RbScO2 (P63/mmc) | r2SCAN+D3(BJ)-ATM | V/N: 14.5 Å³/atom [experimental value: volume 14.63 Å³/atom (diffraction)]
orthorhombic PtPd₃W₂ (Pmm2, orthorhombic) | r2SCAN | V/N: 14.9 Å³/atom
tetragonal Ag₆SiO₈S (I4₁/amd, tetragonal) | r2SCAN+rVV10 | V/N: 13.3 Å³/atom [experimental value: volume 13.75 Å³/atom (diffraction)]
KF2 (C2) | r2SCAN | V/N: 18.3 Å³/atom
rhombohedral ZrB₃ (R3̄m, rhombohedral) | r2SCAN | V/N: 11.1 Å³/atom
triclinic SnMgF₄ (P1̄, triclinic) | r2SCAN | V/N: 13.4 Å³/atom
Mn2PdO6 (P-31m) | r2SCAN+U+rVV10 | V/N: 10.7 Å³/atom
LiBa2CuAs2 (P-6m2) | r2SCAN+rVV10 | V/N: 25.7 Å³/atom
tetragonal In₃La₅ (I4/mcm, tetragonal) | r2SCAN | V/N: 33.2 Å³/atom
monoclinic Mn₃O₈Te₂ (C2, monoclinic) | r2SCAN+U+rVV10 | V/N: 13.5 Å³/atom
WZ indium monophosphide | PBEsol | V/N: 25.3 Å³/atom [experimental value: InP (F-43m): volume 25.41 Å³/atom (diffraction)]
hexagonal indium monochloride (P6₃/mmc, hexagonal) | vdW-DF3-opt1 | V/N: 38.1 Å³/atom [experimental value: InCl (P213): volume 29.56 Å³/atom (diffraction)]
monoclinic GaBaP₂O₈ (C2/m, monoclinic) | MACE-MPA-0 (machine-learned potential) | V/N: 14.3 Å³/atom
beta-Y2Si2O7 (C2/m) | LDA | V/N: 12.6 Å³/atom [experimental value: volume 12.92 Å³/atom (280 K, diffraction)]
orthorhombic Mg₅TeSe₄ (Immm, orthorhombic) | HSE06 | V/N: 21.5 Å³/atom
orthorhombic GaCu₂AcS₄ (I222, orthorhombic) | r2SCAN | V/N: 21.0 Å³/atom